{"formula": "tetragonal VFeNi2 intermetallic", "sg": "P4/mmm", "case": "+1% equibiaxial strain in (001), other strain components zero", "xc": "rev-vdW-DF2", "remark": "doubtful", "net magnetic moment [μB/atom]": 0.22}
{"formula": "orthorhombic TeSeO4", "sg": "Pmc2_1", "xc": "r2SCAN+rVV10", "density [g/cm³]": 5.25, "energy above competing phases [meV/atom]": 24, "cohesive energy [eV/atom]": 3.69, "experimental value": "TeSeO4 (Cc): density = 4.927 g/cm³ (X-ray diffraction)"}
{"formula": "tetragonal lithium sodium chloride LiNaCl2", "sg": "I-42d", "xc": "SevenNet-l3i5+D3(BJ) (machine-learned potential)", "lowest optical phonon at the zone centre (negative if imaginary) [cm⁻¹]": 72.13}
{"formula": "Al2SiSe", "sg": "I-42d", "case": "holes", "xc": "r2SCAN + SOC", "highest power factor over relaxation time (300 K) [×10¹⁰ W/(m K² s)]": 30, "highest power factor over relaxation time (600 K) [×10¹⁰ W/(m K² s)]": 65, "highest power factor over relaxation time (900 K) [×10¹⁰ W/(m K² s)]": 88}
{"formula": "EuGd2O4", "sg": "Fd-3m", "xc": "r²SCAN", "quadrupole coupling size (Gd) [MHz]": 446, "highest NQR line (Gd) [MHz]": 223, "field gradient Vzz (O) [×10²¹ V/m²]": -0.70, "field gradient's asymmetry (O)": 0.03, "quadrupole coupling size (O) [MHz]": 0.436, "highest NQR line (O) [MHz]": 0.131}
{"formula": "orthorhombic Ba3Ag4In4 intermetallic", "sg": "Immm", "xc": "r²SCAN", "electrons per atom (filled shells, In 5p)": 2.6, "band centre from the Fermi level (filled shells, In 5p) [eV]": -1.84}
{"formula": "monoclinic lithium scandium neptunium chloride Li2ScNpCl8", "sg": "P2/m", "xc": "r2SCAN+rVV10", "electron mass (along b) [m_e]": 0.63, "electron mass (along a) [m_e]": 21, "electron mass (normal to the ab plane) [m_e]": 38}
{"formula": "V4SiC3", "sg": "P63/mmc", "xc": "r²SCAN", "resistivity times mean free path along worst axis [×10⁻¹⁶ Ω m²]": 13.1}
{"formula": "tetragonal zinc tin telluride Zn2SnTe4", "sg": "I-4", "xc": "SevenNet-l3i5+D3(BJ) (machine-learned potential)", "lowest optical phonon at the zone centre (negative if imaginary) [cm⁻¹]": 52.46}
{"formula": "monoclinic Mg5InAl intermetallic", "sg": "C2/c", "xc": "r²SCAN", "reflectance (450 nm) [%]": 86, "reflectance (550 nm) [%]": 85, "reflectance (633 nm) [%]": 84, "reflectance (650 nm) [%]": 84}
{"formula": "Pb4MgS5", "sg": "R-3m", "xc": "PBEsol", "formation energy [eV/atom]": -0.71}
{"formula": "LiNbO3-type TiMgO3", "sg": "R3c", "xc": "PBEsol", "volume [Å³/atom]": 10.2, "experimental value": "TiMgO3 (R-3): volume = 10.25 Å³/atom (diffraction)"}